Computed values

* ZnN6 (P21/c), uniaxial strain ε = +1.5% along [010]: PET-OMAD-S+D3(BJ) (machine-learned potential) volume 13 Å³ per atom
* Ce5Mg41 (I4/m): r²SCAN nearest neighbours (Mg–Mg) 2.87 Å, nearest neighbours (Ce–Mg) 3.42 Å
* Li2PdP2O7 (Imma): r²SCAN elastic constant (C11) 41.4 GPa, elastic constant (C12) 21.6 GPa, elastic constant (C13) 21.5 GPa, elastic constant (C22) 156 GPa, elastic constant (C23) 12.2 GPa, elastic constant (C33) 32.0 GPa
* TiMnIr6 (P-6m2): rev-vdW-DF2 density of states within about 0.2 eV of the Fermi level 0.772 states/eV per atom, spin polarisation near the Fermi level 37.60 %, largest spin moment on one atom 1.838 μB
* tetragonal tin monoxide, defect pair of an Y-on-Sn substitution and a Sn vacancy (YSn–VSn): HSE06 (remark: shallow levels aren't counted) only stable charge -1 e
* Zr2Fe2Co15 (R-3m): r²SCAN nearest neighbours (Co–Co) 2.34 Å, nearest neighbours (Fe–Fe) 2.39 Å, nearest neighbours (Zr–Co) 2.83 Å
* Cu2Ti3Nb(PO4)6 (R3): r²SCAN+U density 3.42 g/cm³
* Ca3TaO6 (R-3): r²SCAN field gradient Vzz (Ca) -1.83 ×10²¹ V/m², field gradient's asymmetry (Ca) 0.20, quadrupole coupling size (Ca) 1.81 MHz, highest NQR line (Ca) 0.386 MHz
* Pd3Pb (Pm-3m): MACE-MPA-0 (a learned potential that was trained on PBE), at its own relaxed structure and not DFT's formation energy -0.3 eV per atom; vs measured: formation enthalpy = -118.4 kJ/mol (high-temperature direct synthesis calorimetry)
* AgCu2O4 (P-1): r²SCAN (remark: metallic, and in good metals electrons carry most of the heat) bulk over shear modulus 2.87, longitudinal sound speed 4.23 km/s, transverse sound speed 2.06 km/s, mean sound speed 2.32 km/s, Debye temperature 298 K, minimum lattice thermal conductivity 0.87 W/(m K)
* CaLa4Pt4 (I4/m): r²SCAN reflectance (450 nm) 23 %, reflectance (550 nm) 54 %, reflectance (633 nm) 62 %, reflectance (650 nm) 64 %
* PbSeCl (C2/m): r²SCAN+rVV10 electrons per atom (filled shells, Pb 6s) 2.0, band centre from the valence band top (filled shells, Pb 6s) -7.44 eV, electrons per atom (filled shells, Pb 6p) 1.4, electrons per atom (filled shells, Se 4p) 4.3, band centre from the valence band top (filled shells, Se 4p) -2.80 eV, electrons per atom (filled shells, Cl 3p) 5.5
* Ca3C3Se (P-6m2), holes: r²SCAN+SOC highest power factor over relaxation time (300 K) 6.0 ×10¹⁰ W/(m K² s), highest power factor over relaxation time (600 K) 15 ×10¹⁰ W/(m K² s), highest power factor over relaxation time (900 K) 24 ×10¹⁰ W/(m K² s)
* magnesium orthosilicate (Fddd): MACE-MPA-0 (machine-learned potential) volume 11 Å³ per atom; vs measured: Mg2SiO4 (Pnma): volume = 10.37 Å³/atom (diffraction)
* Mn2RhPb (I-4m2): r²SCAN magnetic moment 0.0 μB per atom
* Mg3MoO6 (R-3): DD-r²SCANH with spin-orbit coupling calculated band gap 4.7 eV
* ErCrO4 (I4122): HSE06 (remark: 4f levels left out) calculated band gap 1.9 eV
* Tl2HAsO4 (P1): r²SCAN hole mass (at 7° from [101]) 0.48 m_e, hole mass (at 27° from b) 1.1 m_e, hole mass (at 28° from the normal to the bc plane) 4.1 m_e
* Ru2FeSi (Fm-3m): r²SCAN states at the Fermi level per eV per atom of its element (Ru 4d) 0.80, states at the Fermi level per eV per atom of its element (Fe 3d) 0.29, states at the Fermi level per eV per atom of its element (Si 3p) 0.062
* MgSc2ZrO6 (R3): r²SCAN+D3(BJ)-ATM electron effective mass 2.10 electron masses
* Ti2Co3NiAl6 (I4mm), P = 6 GPa: r²SCAN (remark: without LO-TO splitting) highest zone-center phonon 411 cm⁻¹
* Sn4PSe3 (I4/mmm): r²SCAN+rVV10 calculated band gap with spin-orbit coupling 0.00 eV
* ScNi4As2 (P42/mnm): r²SCAN resistivity at 300 K (a) 54 μΩ cm, resistivity at 300 K (c) 22 μΩ cm
* double perovskite bismuth iron chromium oxide, calculated at 300 K: r²SCAN+U median free path (heat carriers) 53 nm, median speed (heat carriers) 2.5 km/s, median lifetime (heat carriers) 18 ps